Task: estimate the r2SCAN shifted to the HSE06 gap result for K4SrSi3O9 in Ama2.
Answer: n (E ∥ a, λ = 589 nm) 1.59, refractive index for 589 nm light polarised parallel to the b-axis 1.59 and index of refraction along c at a wavelength of 589 nm 1.60

Q: What does HSE06 hybrid DFT give for nickel gallium sulfide (NiGa₂S₄) in C2?
A: The calculated band gap is 2.2 eV.
Measurements on NiGa2S4 (P-3m1) find a band gap of 1.6 eV (0 K, indirect absorption edge against temperature).